DFT results

According to HSE06 + SOC, hexagonal AgAuIn$_2$O$_4$ [P$\bar{6}$m2] has an intrinsic Seebeck coefficient at 600 K with DOS scattering of -471 uV/K and an intrinsic Seebeck coefficient at 900 K with DOS scattering of -315 uV/K.
At the r2SCAN+rVV10 shifted to the HSE06 gap level, RbAg2YCl6 [R3] shows a refractive index for 589 nm light polarised normal to the c axis of 1.82 and a refractive index n$_c$ at 589 nm of 1.83.
According to r2SCAN with HSE06 band edges, a Cr interstitial defect (Cr$_{i}$) in baddeleyite-type hafnium oxide has a (2+/+) double donor level above the valence band of 3.60 eV, a (2+/+) double donor level below the conduction band of 2.08 eV, a (+/0) donor level above the valence band of 4.88 eV, a (+/0) donor level below the conduction band of 0.81 eV, a (0/-) acceptor level above the valence band of 5.16 eV and a (0/-) acceptor level below the conduction band of 0.53 eV.
According to r2SCAN with HSE06 band edges, the HfNi$_2$Ga/4H-SiC (000$\bar{1}$) contact (remark: this method failed its lab check) has a φ$_{Bn}$ of 1.51 eV and a φ$_{Bp}$ of 1.62 eV.
According to r2SCAN meta-GGA, monoclinic gallium tantalate [C2/m] has a centroid of the Ga-projected phonon DOS of 236 1/cm, a centroid of the Ta-projected phonon DOS of 197 1/cm and a centroid of the O-projected phonon DOS of 469 1/cm.
According to r2SCAN and r2SCAN+rVV10, tetragonal Ga$_2$TeSe$_2$ [I4$_1$md] has an optical dielectric constant of 6.44, a lattice contribution to the static dielectric constant of 2.49, a refractive index n of 2.54, a birefringence magnitude of 0.094, a below-gap reflectance of 0.189 and an electronic polarizability α$_e$ of 21.8 Å³ per formula unit.
According to r2SCAN meta-GGA, La3Rh8Sn [R3m] has a real part of the dielectric function at 633 nm of -10 and a dielectric loss factor ε″ at 633 nm wavelength of 24.
At the r2SCAN + SOC level, LiSbS2 [C2/c] (remark: The undoped crystal's own electrons and holes change the coefficient by 10 μV/K or more up to 10¹⁸ per cm³ at 600 K and up to 10¹⁹ at 900 K, and the second set's often at heavier doping and lower temperature too. Those values hang on the gap, and on giving electrons and holes the same relaxation time. r2SCAN usually makes a gap too narrow. HSE06 gives these bands a gap of 0.92 eV) shows a Seebeck coefficient along the maximum-conductivity direction at zero doping and T = 600 K of -100 uV/K, a Seebeck coefficient along the maximum-conductivity direction at zero doping and T = 900 K of -106 uV/K, an undoped Seebeck coefficient along the second-best conducting direction at 600 K of -119 uV/K and an undoped Seebeck coefficient along the second-best conducting direction at 900 K of -138 uV/K.
According to r2SCAN meta-GGA, orthorhombic LaPdCuAl$_5$ [Imm2] has an electric field gradient V$_{zz}$ at La of 11.1 ×10²¹ V/m², an EFG asymmetry parameter η at the La site of 0.18, a magnitude of C$_Q$(La) of 55.3 MHz, a highest La NQR frequency of 11.8 MHz, an electric field gradient V$_{zz}$ at Pd of 2.34 ×10²¹ V/m² and an EFG asymmetry parameter η at the Pd site of 0.67.
At the r2SCAN meta-GGA level, tetragonal Zr$_2$Nb$_2$Rh [I4/mmm] shows a phonon energy at which the cumulative resistivity at 77 K reaches 50% of its total of 16 meV.
At the r2SCAN meta-GGA level, orthorhombic Ti$_3$MoPt [Cmcm] shows an average QTAIM atomic volume of Ti of 11.3 Å³, an average QTAIM atomic volume of Mo of 19.9 Å³ and an average QTAIM atomic volume of Pt of 24.0 Å³.
According to r2SCAN meta-GGA, the (110) surface of RbInP2O7 [P21/c] (ending in O over half a plane of Rb2O2 and Rb) has a surface energy per unit area of 0.53 J/m².
According to r2SCAN meta-GGA, monoclinic Hf$_8$FeZn$_2$ [C2/m] has a worst-axis resistivity scaling figure of merit ρ$_0$ × λ of 34.7 ×10⁻¹⁶ Ω m² and a charge-current spin polarization P$_j$ of 19 %.
According to r2SCAN meta-GGA, ZrRh5Si [P4/mmm] has a 11 component of the elastic stiffness tensor in Voigt notation of 335 GPa, a 12 component of the elastic stiffness tensor in Voigt notation of 162 GPa, a 13 component of the elastic stiffness tensor in Voigt notation of 173 GPa, a 33 component of the elastic stiffness tensor in Voigt notation of 339 GPa, a 44 component of the elastic stiffness tensor in Voigt notation of 103 GPa and a 66 component of the elastic stiffness tensor in Voigt notation of 141 GPa.
At the r2SCAN meta-GGA level, tetragonal Bi$_{14}$MoO$_{24}$ [I4/m] shows an in-plane (ab) electron effective mass of 0.89 m_e and an electron m* (∥ c) of 0.64 m_e.
At the r2SCAN+rVV10 level, hexagonal Rb$_3$Ru$_2$Cl$_9$ [P6$_3$/mmc] (at 300 K) shows a median mean free path (MFP) of heat-conducting phonons of 11 nm, a median group velocity of heat-carrying phonons of 1.6 km/s and a median lifetime of heat-carrying phonons of 6.3 ps.
At the r2SCAN+rVV10 with HSE06 band edges level, a La-for-Ca substitution (La$_{Ca}$) in anti-Ruddlesden-Popper Ca$_4$Sb$_2$O (site 4e at 0 0 0.17, in the growth that favours it most) shows an E$_{form}$ at the VBM (q = +1) of -1.04 eV and an E$_{form}$ at the VBM (q = 0) of 0.49 eV.
According to r2SCAN meta-GGA, tetragonal ReGaGe [I4mm] has a theoretical minimum direct band gap of 0.56 eV and a theoretical energy gap including spin-orbit interaction of 0.00 eV.
At the r2SCAN+rVV10 level, SiS2-type beryllium bromide shows a vibrational Helmholtz free energy at 50 K of 41 meV per atom, a vibrational Helmholtz free energy at 100 K of 36 meV per atom, a vibrational Helmholtz free energy at 200 K of 14 meV per atom, a vibrational Helmholtz free energy at 298 K of -17 meV per atom, a vibrational Helmholtz free energy at 600 K of -153 meV per atom and a vibrational Helmholtz free energy at 1000 K of -390 meV per atom.
At the r2SCAN meta-GGA level, a Se-for-Mg substitution (Se$_{Mg}$) in chalcopyrite magnesium germanium arsenide (1 in 10) shows an a-axis length of 6.028 angstrom, a length of lattice vector c of 10.90 angstrom, a mean dopant–neighbour distance over the 4 closest atoms of 2.756 angstrom and a volume change per atom of 0.369 %.
According to r2SCAN meta-GGA, U6Fe16Si7C [Fm-3m] has an unsigned on-site spin magnetic moment (U, w/ SOC) of 1.62 Bohr magnetons, an unsigned on-site spin magnetic moment (C, w/ SOC) of 0.24 Bohr magnetons and a net μ$_{spin}$ (SOC) of 22.89 μB per formula unit.
At the r2SCAN meta-GGA level, orthorhombic CaMg$_5$Sn$_2$ [Immm] shows a volume-specific absorption cross-section σ$_{abs}$/V of a small sphere in H₂O (400–700 nm) of 10 μm²/μm³ and a volume-specific absorption cross-section σ$_{abs}$/V of a small sphere in H₂O (700–1350 nm) of 3.4 μm²/μm³.
At the HSE06 hybrid DFT level, cubic CsBaRhF$_6$ [F$\bar{4}$3m] shows a theoretical band gap E$_g$ of 4.64 eV.
According to HSE06 hybrid DFT, zinc-blende ZnS has a V/N of 20.0 A^3/atom. Measurements on it find a volume of 19.84 Å³/atom (diffraction).
At the HSE12s level, tetragonal InGa$_2$ [I4/mmm] (+3% biaxial strain in the (001) plane) shows a density of states within about 0.2 eV of the Fermi energy of 0.394 states/eV per atom and a mean magnitude of the group velocity on the Fermi surface of 14.19 10⁵ m/s.
According to r2SCAN+DMFT at 600 K, SrTcO3 [Pnma] has a smaller of the magnetic-ion shares of the valence and conduction band edge states in DMFT, taken as 0 when no gap exists or a wide band sets it of 71 %.
According to r2SCAN meta-GGA, tetragonal Cr$_3$WSb$_8$ [P422] (-2.4% biaxial strain in the (110) plane) has a lowest zone-center optical phonon frequency (negative if imaginary) of 46.84 1/cm.
According to a learned potential, Si–Te–Se glass (18 at.% Si, 20.5 at.% Te and 61.5 at.% Se) has a mass per unit volume of 3.974 g/cm^3, a number density (ρ$_N$) of 29.997 atoms/nm³ and an average number of nearest neighbors per atom of 2.382.
According to r2SCAN+rVV10, Pm-3m VTc(100) on Fd-3m Ge(100) has a shortest nearest-neighbor distance across the interface of 2.54 angstrom and a dipole potential step across the interface of -0.52 eV.
At the r2SCAN meta-GGA level, a (100) slab of magnesium aluminate spinel shows a surface energy per unit area of 1.41 J/m². Measurements on MgAl2O4 (spinel, Fd-3m) find a mean surface energy of 1.8 J/m² (surface enthalpy, average over faces, derived indirectly, oxide melt solution calorimetry).
At the HSE06 hybrid DFT level, a Eu-on-Sc substitution in ScGa7N8 [Cm, #8] shows a (+/0) donor level above the valence band of 0.01 eV and a (+/0) donor level below the conduction band of 3.38 eV.
At the r2SCAN meta-GGA level, tetragonal SrAg$_5$F$_8$ [I$\bar{4}$m2] shows a critical temperature for antiferromagnetic order of 43 K, a mean-field transition temperature T$_{MF}$ of 66 K, a Curie-Weiss temperature θ$_{CW}$ of -38 K, a magnon band width of 38 meV, a highest magnon speed of 24 km/s and a slowest spin-wave velocity v$_{sw}$ of 11 km/s.